| formula | space group | case | functional | volume [Å³ per atom] | measured |
|---|---|---|---|---|---|
| Hf2W2N3 (hafnium tungsten nitride) | Imm2 | (010) plane strained biaxially by -2% | PBEsol | 11 | - |
| V2O5 (vanadium oxide) | P-1 | pressure: 6 GPa | PBEsol | 11 | V2O5 (Pmmn) at ambient pressure: volume 12.80 Å³/atom (292 K, diffraction) |
| Mg6RhAu5 | Cmmm | - | r2SCAN | 17 | - |
| C5H5CuN3O6 | C2/c | - | r²SCAN+rVV10 | 10 | volume 10.86 Å³/atom (293 K, diffraction) |
| rock-salt ScSe | Fm-3m | +1% biaxial strain in the (001) plane | MACE-MPA-0 (machine-learned potential) | 21 | unstrained ScSe (Fm-3m): volume 20.09 Å³/atom (diffraction) |
| ZrTi2PdNi3P4 | Pm | (001) plane strained biaxially by +3% | CHGNet 0.3.0 (machine-learned potential) | 15 | - |
| TiNbC (titanium niobium carbide) | Cm | - | mBEEF | 13 | - |
| EuNiAs2 | Cmcm | - | r2SCAN | 19 | - |
| Ca2NbWN5 (calcium niobium tungsten nitride) | Cmc2_1 | - | r2SCAN | 14 | - |
| Ca2Sc2Pb2O (calcium scandium lead oxide) | I4/mmm | - | r2SCAN | 23 | - |
| Rh4Ni3PtGe4 (rhodium nickel platinum germanide) | P-43m | pressure: 6 GPa | r²SCAN+SOC | 14 | - |
| Ru-Sn compound RuSn2 | I4/mcm | - | r²SCAN+SOC | 20 | volume 19.37 Å³/atom (diffraction) |
| Rb3Ac2PaS6 (rubidium actinium protactinium sulfide) | C2/m | - | r²SCAN+rVV10 | 31 | - |
| Na4LiI5 (sodium lithium iodide) | R-3m | - | PBEsol | 31 | - |
| Ba4Pt2In3 | C2/m | - | r2SCAN | 34 | - |
| La6As3P2Se | C2/m | - | r²SCAN+rVV10 | 29 | - |
| Ag2RuF8 | C2/m | - | r2SCAN | 15 | - |
| Y3Al5O12 garnet | - | - | HSE06 | 11 | volume 10.77 Å³/atom (293 K, diffraction) |
| CoNiAs (cobalt nickel arsenide) | Amm2 | - | r2SCAN | 12 | - |
| Pd2BiPo | P-6m2 | - | r2SCAN | 23 | - |
| LaAgMgIn4 | P4/mmm | - | HSE06 | 26 | - |
| AlN | Fm-3m | at 5 GPa | MEAM (force field) | 8 | AlN (P63mc) at ambient pressure: volume 10.43 Å³/atom (diffraction) |
| CaTe2O5 | P2_1/c | - | r2SCAN | 17 | volume 16.87 Å³/atom (293 K, diffraction) |
| Ac2ScCrO6 (actinium scandium chromium oxide) | P2_1/c | - | r²SCAN+U | 13 | - |